Calculated properties

crystal  space group  case  expt.  theory  result
orthorhombic GaSbO₄  P2₁2₁2  -  -  a calculation of effective masses (r2SCAN on HSE06's structure, without spin-orbit coupling)  hole mass in the lightest direction 5.15 mₑ; hole mass in the heaviest direction 11.73 mₑ; holes' distance to the next band at their edge 0.10 eV; electrons' least distance to the next band, among the states near their edge 4.24 eV; holes' least distance to the next band, among the states near their edge 0.00 eV
tetragonal ThNi₂B₂C  I4/mmm  (114) face, NSP calculation  -  r2SCAN meta-GGA  surface energy 1.78 J/m²
tetragonal Zn₂SeTe  P4̄m2  -  -  DFT (PBEsol)  hole mass (harmonic mean over directions) 0.188 m_e
orthorhombic LuSbSe₃  Pnma  -  -  HSE06 hybrid DFT  calculated least direct gap 1.54 eV
orthorhombic CsBaBr₃  Cmcm  -  CsBaBr3 (phase not stated): density 3.8 g/cm³ (single crystal, Eu-doped)  DFT (PBE)  density 3.73 g/cm³; cohesive energy 3.42 eV/atom
Au3In3Sn4Bi2  P3m1  -  -  r2SCAN meta-GGA  shear modulus 13 GPa; Young's modulus 37 GPa
tetragonal Mg₄CdS₅  I4̄m2  -  -  DFT (PBEsol)  volume 23.0 Å³ per atom
trigonal MnFeTe₂  P3̄m1  (101̄0) face, thickness t = 3.5 Å  -  DFT (PBEsol)  work function 4.57 eV
Janus SnSSe  -  1 GPa  -  PBE+D3(BJ)  lowest optical phonon at the zone centre (negative if imaginary) 147.2 cm⁻¹
β-Sn  I41/amd  +4.5% biaxial strain in the (001) plane  -  r2SCAN meta-GGA  lowest optical phonon at the zone centre (negative if imaginary) 37.33 cm⁻¹
MgRuAl2  P4/mmm  -  -  r2SCAN meta-GGA  volume 15.3 Å³ per atom
hcp Zn  -  under uniaxial strain of +1.2% in the [112̄0] direction  unstrained Zn (P63/mmc): plasma energy 10.01 eV  DFT (PBEsol)  density of states within about 0.2 eV of the Fermi level 0.208 states/eV per atom; mean Fermi velocity 13.33 10⁵ m/s; Drude plasma energy (mean over directions) 9.222 eV; resistivity times mean free path, ρλ (mean over directions) 8.851 10⁻¹⁶ Ω m²
NaCaYF6  P312  -  -  r2SCAN meta-GGA  calculated band gap 7.77 eV
tetragonal SrZnBiSb  I4/mmm  -  -  r2SCAN+rVV10  density 7.06 g/cm³; energy above competing phases 3 meV/atom; cohesive energy 2.88 eV/atom; states at Fermi level 0.13 per eV per atom
GaP  -  -  shear modulus 56.5 GPa, Young's modulus 142 GPa, C11 141.2 GPa (single crystal, 300 K), C12 62.5 GPa (cubic, single crystal), C44 70.5 GPa (single crystal, 298 K), Poisson's ratio 0.305 (298 K)  GFN1-xTB (tight binding)  shear modulus (Hill average) 39.31 GPa; Young's modulus (Hill average) 99.04 GPa; elastic constant C11 105.5 GPa; elastic constant C12 50.31 GPa; elastic constant C44 49.80 GPa; Poisson's ratio (Hill average) 0.260
rock-salt AgBr  Fm-3m  -  band gap 2.5 eV (powder, UV-vis diffuse reflectance)  HSE06@PBE  calculated band gap 1.94 eV